How well do first-principles methods describe NiWO4 (P2/c)?

Bulk modulus. Calculations give 175 GPa with r²SCAN, 175 GPa with r2SCAN+U, 181 GPa with r2SCAN+U+rVV10, 182 GPa with r2SCAN+rVV10 and 171 GPa with HSE. Experiment gives 137 GPa (monoclinic wolframite, powder, high-pressure synchrotron XRD).

Formation energy. Calculations give -1.946 eV/atom with HSE06, corrected for spin-orbit coupling, -1.528 eV/atom with RPBE, -1.95 eV/atom with LDA, -1.89 eV/atom with rVV10, -1.956 eV/atom with HSE, -2.024 eV/atom with r2SCAN+D4, -1.672 eV/atom with GGA-PBE, -1.992 eV/atom with r²SCAN, -1.967 eV/atom with PBE0, -1.824 eV/atom with optB86b-vdW, -1.69 eV/atom with BEEF-vdW, with its ensemble's spread, -1.682 eV/atom with PBE+D3, -1.717 eV/atom with GGA-PBEsol and -1.65 eV/atom with revTPSS. Experiment gives -270.9 kcal/mol, or -1.958 eV/atom (formation enthalpy, 298 K), -1128.8 kJ/mol, or -1.9499 eV/atom (formation enthalpy, monoclinic, 298 K) and -1127 kJ/mol, or -1.947 eV/atom (formation enthalpy).

Highest zone-center phonon (calculated without LO-TO splitting). Calculations give 815 cm⁻¹ with GGA-PBE, 823 cm⁻¹ with optB86b-vdW, 878 cm⁻¹ with r2SCAN+rVV10, 809 cm⁻¹ with revPBE, 826 cm⁻¹ with LDA, 874 cm⁻¹ with r²SCAN, 801 cm⁻¹ with BLYP, 822 cm⁻¹ with rev-vdW-DF2, 823 cm⁻¹ with GGA-PBEsol, 943 cm⁻¹ with r2SCAN0, 917 cm⁻¹ with PBE0, 915 cm⁻¹ with HSE, 823 cm⁻¹ with PBEsol, harmonic, on the crystal relaxed again in that and 824 cm⁻¹ with PBE+D3. Experiment gives 892 cm⁻¹ (monoclinic wolframite, single crystal, 300 K, polarized Raman scattering).

Band gap. Calculations give 2.14 eV with r2SCAN+rVV10, 1.72 eV with SCAN, 3.70 eV with r2SCAN+DMFT at 600 K, paramagnetic, on the r2SCAN+U structure, 0.64 eV with GGA-PBE, 3.92 eV with HSE, 3.48 eV with G0W0@r2SCAN, on the r2SCAN+U structure, 2.13 eV with MS2, 2.06 eV with TASK, on the r2SCAN+U structure, 1.29 eV with PBEsol-1/2, on the r2SCAN+U structure, 0.54 eV with BLYP, 4.85 eV with PBE0, 2.86 eV with mBJ, 3.20 eV with PBEsol+DMFT at 600 K, paramagnetic, on the r2SCAN+U structure and 1.22 eV with rVV10. Measurements give 2.97 eV (wolframite) and 3.0 eV (optical gap, from a Tauc plot that assumes an indirect gap, at room temperature, by optical absorption, on a platelet of compacted powder).

Curie-Weiss temperature. Calculations give -17 K with r2SCAN+U. In the lab it is -106 K (along a, by magnetic susceptibility, on a single crystal), -91 K (along c, by magnetic susceptibility, on a single crystal) and -85 K (along b, by magnetic susceptibility, on a single crystal).

Static dielectric constant. Calculations give 15.3 with PBEsol+U, 20.7 with GGA-PBEsol, 20.1 with GGA-PBE, 14.3 with HSEsol, 14.8 with HSE, 14.6 with r2SCAN+U, with HSE06's ε∞, 20.7 with BLYP, 14.8 with r2SCAN+D4, with HSE06's ε∞, 19.6 with PBE+D3, 20.8 with revPBE, 15.8 with B3LYP, 14.7 with PBE0, 15 with r2SCAN, with HSE06's ε∞ and 24.1 with LDA. Experiment gives 12.4 (powder, microwave Hakki-Coleman resonator), 19.7 (298 K, epsilon33 component, 5-500 kHz) and 17.4 (298 K, epsilon11 component, 5-500 kHz).

Volume. Calculations give 10.49 Å³/atom with r2SCAN+rVV10, 10.62 Å³/atom with PET-OMATPES (a learned potential that was trained on r2SCAN), at its own relaxed structure and not DFT's, 10.43 Å³/atom with GGA-PBEsol, 10.68 Å³/atom with PBE0, 10.6 Å³/atom with rev-vdW-DF2, 11.27 Å³/atom with BLYP, 11.29 Å³/atom with MACE-MPA-0 (machine-learned potential), 11.19 Å³/atom with PBE+U, 11.25 Å³/atom with RPBE, 10.87 Å³/atom with GGA-PBE, 11.21 Å³/atom with PET-OMat-S (machine-learned potential), 10.69 Å³/atom with HSE, 11.15 Å³/atom with revPBE and 10.61 Å³/atom with r²SCAN. Measurements give 10.65 Å³/atom (diffraction).

Néel temperature. Calculations give 31 K with r2SCAN+U. In the lab it is 67 K (wolframite) and 62 K (by magnetic susceptibility, on a single crystal).

Heat capacity at 300 K. Calculations give 111 J/(K mol NiWO4) with r2SCAN+U, quasi-harmonic to first order, at constant pressure, with the electrons' part, if any. In the lab it is 29.1 cal/(mol K) (heat capacity) and 121.6 J/(mol K) (heat capacity, 298 K).